Compound & Space group & System & Theory & Remark & Result & measured \\
\hline
double perovskite WCoBa$_2$O$_6$ & - & - & hybrid DFT (HSE06) & - & calculated least direct gap 3.67 eV; calculated band gap with spin-orbit coupling 3.45 eV & optical gap 2.6 eV (single crystal, surface photovoltage at room temperature) \\
Y$_{4}$Cu$_{3}$Ga & No. 166 & - & DFT (r2SCAN) & - & elastic constant (C11) 121 GPa; elastic constant (C12) 54.3 GPa; elastic constant (C13) 46.3 GPa; elastic constant (C33) 124 GPa; elastic constant (C44) 33.0 GPa; elastic constant (C14) -6.1 GPa & - \\
amorphous silicon aluminum calcium oxide (Si$_{0.38}$Al$_{0.37}$Ca$_{0.25}$O$_{1.565}$) & - & - & r2SCAN+rVV10 & a learned potential made the glass; this method failed its lab check; its conductivities tend to be low & Allen-Feldman thermal conductivity at 300 K 0.954 W/(m K); thermal diffusivity at 300 K 0.470 mm²/s & - \\
RbAc$_{2}$AlS$_{5}$ & No. 140 & - & r2SCAN+rVV10 & - & mean Bader basin volume (Rb) 25.9 Å³; mean Bader basin volume (Al) 5.0 Å³; mean Bader basin volume (Ac) 23.8 Å³; mean Bader basin volume (S) 31.3 Å³ & - \\
K2RuCl2F4 & C2/m, no. 12 & - & DFT (r2SCAN) & - & field gradient Vzz (K) -2.32 ×10²¹ V/m²; field gradient's asymmetry (K) 0.08; quadrupole coupling size (K) 3.38 MHz; highest NQR line (K) 1.69 MHz; field gradient Vzz (Ru) 21.2 ×10²¹ V/m²; field gradient's asymmetry (Ru) 0.34 & - \\
LaPtZnGe$_{2}$ & No. 129 & - & DFT (r2SCAN) & - & mean interband ε2 from 800 to 2500 nm 26 & - \\
Mg2CrV3O11 & P-1 & - & hybrid DFT (HSE06) & - & calculated least direct gap 3.73 eV & - \\
Ga5P3As2 & Imm2 & - & DFT (r2SCAN) & doubtful & electron effective mass 0.19 m_e & - \\
rock-salt potassium hydride (100) grown on cubic barium stannate (110), fit 2 & - & - & r2SCAN+rVV10 with HSE06 band edges & - & valence offset (film less substrate) 1.83 eV; conduction offset (film less substrate) 3.75 eV & - \\
Fe$_{3}$Am(BO$_{3}$)$_{4}$ & No. 5 & - & hybrid DFT (HSE06) & - & sizes of the largest moments within atomic spheres (Am) 5.46 μB; sizes of the largest moments within atomic spheres (Fe) 4.06 μB & - \\
MnFeSi$_{2}$ & No. 4 & double counting: fixed, bands: r2scan, kelvin: 600, wavelength: 5000 & r2SCAN+DMFT at 600 K with a fixed double counting, paramagnetic, from the conductivity under 0.5 eV & - & plasma energy of the conductivity under 0.5 eV by DMFT 2.70 eV & - \\
Mg$_{4}$As$_{2}$O & No. 139 & - & DFT (r2SCAN) & - & electron Frohlich coupling 0.937; electron polaron binding 39 meV; electron polaron mass 0.35 m_e; mean longitudinal polar phonon 41 meV & - \\
Ca$_{4}$SbTe$_{2}$I & No. 139 & - & r2SCAN+rVV10 & - & electron density of states mass 0.58 m_e; effective density of conduction states at 300 K 1.1e+19 per cm³; distance to the next conduction band 0.00 eV; hole mass 0.67 m_e; hole density of states mass 0.76 m_e; effective density of valence states at 300 K 1.7e+19 per cm³ & - \\
HfZrO$_{4}$ & No. 7 & V$_\text{O}$–Si$_\text{Hf}$, ordered alloy & hybrid DFT (HSE06) & some electrons of Si_Hf(-2) may be the host's own & binding energy (positive if they attract) (Si_Hf(-2) + v_O(0) → Si_Hf–v_O(-2)) 1.02 eV & - \\
ScPdP & No. 189 & (10$\bar{1}$0) facet, d$_{slab}$ = 17.0 Å & hybrid DFT (HSE06) & - & density of states within about 0.2 eV of the Fermi level 0.239 states/eV per atom & - \\
WMoS$_{4}$ & No. 187 & - & r2SCAN+rVV10 & - & volume 18.1 Å³/atom & - \\
Ba$_{3}$Ag$_{4}$Ga$_{4}$ & No. 71 & - & DFT (r2SCAN) & - & states at the Fermi level per eV per atom of its element (Ba 5d) 0.68; states at the Fermi level per eV per atom of its element (Ag 4d) 0.066; states at the Fermi level per eV per atom of its element (Ga 4s) 0.048; states at the Fermi level per eV per atom of its element (Ga 4p) 0.99 & - \\
C$_{13}$H$_{12}$BrF$_{3}$O$_{2}$ & No. 4 & - & r2SCAN+rVV10 & - & energy above hull 236 meV/atom; cohesive energy 4.83 eV/atom; density 1.78 g/cm³ & - \\
alpha-NbO$_{2}$ & No. 88 & ε$_{biax}$ = -0.5% in the (001) plane & MACE-MPA-0 (machine-learned potential) & - & volume 12.2 Å³/atom & unstrained NbO2 (I41/a): volume 11.71 Å³/atom (diffraction) \\
Mg$_{5}$TiO$_{4}$(BO$_{3}$)$_{2}$ & No. 26 & - & hybrid DFT (HSE06) & - & calculated band gap 2.08 eV & - \\
Rb2CaMgH6 & P4/mmm & - & r2SCAN+U ΔSCF, scaled to measurement & - & estimated energy of Ce³⁺'s lowest 4f-5d absorption 2.19 eV & - \\
CaAg$_{3}$Zn$_{2}$ & No. 194 & - & DFT (r2SCAN) & - & states at the Fermi level 0.32 per eV per atom & - \\
La$_{2}$Pd$_{3}$Ga$_{4}$Al & No. 115 & - & DFT (r2SCAN) & - & electrons per atom (filled shells, Ga 4s) 1.1; band centre from the Fermi level (filled shells, Ga 4s) -6.51 eV; electrons per atom (filled shells, Ga 4p) 2.1; band centre from the Fermi level (filled shells, Ga 4p) -2.60 eV; electrons per atom (filled shells, Al 3p) 2.1; band centre from the Fermi level (filled shells, Al 3p) -3.29 eV & - \\
CoV & No. 221 & - & r2SCAN-L & - & density of states within about 0.4 eV of the Fermi level 0.868 states/eV per atom; spin polarisation near the Fermi level 71.27 %; largest spin moment on one atom 1.330 μB & - \\